First-principles data

DFT (PBEsol) run on AlInSc2N4 in R-3m finished: modulus of rigidity (Hill average) = 124.0 GPa, modulus of elasticity (Hill average) = 311.6 GPa, second-order elastic constant C11 = 410.0 GPa, second-order elastic constant C12 = 133.5 GPa, second-order elastic constant C13 = 102.3 GPa
DFT (r2SCAN) run on V6GeAs in Pm-3 finished: ε2 at 3 eV excluding the intraband (Drude) term = 21, ε2 at 5 eV excluding the intraband (Drude) term = 8.1
r2SCAN+rVV10 run on NbCoTe2 in Cmce finished: ρλ figure of merit along the worst transport axis = 162 ×10⁻¹⁶ Ω m²
DFT (r2SCAN) run on AlSrH5 in Pbcm finished: root-mean-square displacement of Sr along one axis at 0 K = 0.046 Å, root-mean-square displacement of Al along one axis at 0 K = 0.054 Å, root-mean-square displacement of H along one axis at 0 K = 0.142 Å
r2SCAN+U run on CoK3O3 in P63/m finished: volume per atom = 20.0 A^3/atom
DFT (r2SCAN) run on ordered In0.75Ga0.25Sn in P4/mmm finished: modulus of rigidity = 5.2 GPa, modulus of elasticity in tension = 15.1 GPa, Poisson ratio = 0.45, density ρ = 7.16 g/cm³, bulk modulus = 47.2 GPa, universal anisotropy = 11
r2SCAN+U+rVV10 run on Fe5Na3O9 in C2/c finished: volume per atom = 12.5 A^3/atom [experimental value: volume = 12.59 Å³/atom (diffraction)]
hybrid DFT (HSE06) run on pyrochlore Pb2Sb2O7 finished: calculated VBM–CBM gap = 0.00 eV
PBEsol+SOC run on UAsTe in I4/mmm (remark: doubtful) finished: magnetic moment per atom = 0.48 μB per atom [experimental value: saturation moment per atom = 0.43 μB (magnetization)]
PBEsol with spin–orbit coupling run on Ti3W in Cmcm finished: superconducting gap Δ = 3.2 meV, superconducting gap spread = 22 %, London penetration depth λL = 86 nm, coherence length in the superconducting state = 5.9 nm, renormalized Sommerfeld coefficient γ0(1 + λep) = 37 mJ/(K² mol of formula units), N_↑(EF) + N_↓(EF) = 1.59 per eV per atom
r2SCAN+rVV10 run on AgRbIBr6 in Imm2 finished: volume per atom = 34.6 A^3/atom
optB88-vdW run on ZrHf2CN2 in Immm, (001) surface, thickness t = 9.7 Å finished: electronic density of states near the Fermi level (within about 0.2 eV) = 0.482 states/eV per atom